DFT results

Cu3Sc3SiSe8 in P-4, -2.4% biaxial strain in the (001) plane
functional: PET-OMAD-S (machine-learned potential)
remark: without LO-TO splitting
top zone-centre optical mode: 401 cm⁻¹

Sr2CaP2 in Cmc2_1
functional: r2SCAN+rVV10
remark: without LO-TO splitting
top zone-centre optical mode: 306 cm⁻¹

Rb3K3OS2 in Fmm2
functional: GGA-PBEsol
remark: without LO-TO splitting
top zone-centre optical mode: 360 cm⁻¹

Co2FeGeO6 in R3
functional: r2SCAN+U
remark: without LO-TO splitting
top zone-centre optical mode: 712 cm⁻¹

KBaAs in F-43m
functional: CAM-B3LYP
remark: without LO-TO splitting
top zone-centre optical mode: 131 cm⁻¹

ScPt2Zn in I4/mmm
functional: r²SCAN
remark: without LO-TO splitting
top zone-centre optical mode: 269 cm⁻¹

La2RhTe in R-3m
functional: GGA-PBEsol
remark: without LO-TO splitting
top zone-centre optical mode: 144 cm⁻¹

Hf4AuZnC2 in P-6m2
functional: GGA-PBEsol
remark: without LO-TO splitting
top zone-centre optical mode: 576 cm⁻¹

ferroelectric rubidium dihydrogen phosphate
functional: r²SCAN
remark: without LO-TO splitting
top zone-centre optical mode: 2629 cm⁻¹

CuGa2AsS2 in I-4m2, uniaxial [100] strain of -1%
functional: HSE
remark: without LO-TO splitting
top zone-centre optical mode: 355 cm⁻¹

CsScSeTe in R3m
functional: r²SCAN
remark: without LO-TO splitting
top zone-centre optical mode: 251 cm⁻¹

La2ZnPtO6 in R-3
functional: PET-OMat-S (machine-learned potential)
remark: without LO-TO splitting
top zone-centre optical mode: 622 cm⁻¹

PbSn2ZnSe4 in P2/m
functional: PET-OMat-S (machine-learned potential)
remark: without LO-TO splitting
top zone-centre optical mode: 150 cm⁻¹

cesium trifluoromethoxide in P2_1/c
functional: r²SCAN
remark: without LO-TO splitting
top zone-centre optical mode: 1591 cm⁻¹

WNb3C2N2 in P3m1
functional: SevenNet-l3i5 (machine-learned potential)
remark: without LO-TO splitting
top zone-centre optical mode: 707 cm⁻¹

boron nitride in Fmm2, at a pressure of 1 GPa
functional: rev-vdW-DF2
remark: without LO-TO splitting
top zone-centre optical mode: 1347 cm⁻¹
expt.: BN (hexagonal, AA' stacking, P63/mmc) at ambient pressure: highest zone-centre phonon 1367 cm⁻¹ (infrared spectroscopy)